With r2SCAN meta-GGA, we obtain for AgCrSe2 in R3m a calculated band gap of 0.8 eV. As measured, it has a band gap of 0.5 eV (ordered layered phase, single crystal, optical conductivity from reflectivity).
With HSE06 hybrid DFT, we obtain for the (100) face of Al3Ca2Ir2 in C2/m, No. 12 (t_film = 9.4 Å) a calculated band gap of 0.0 eV.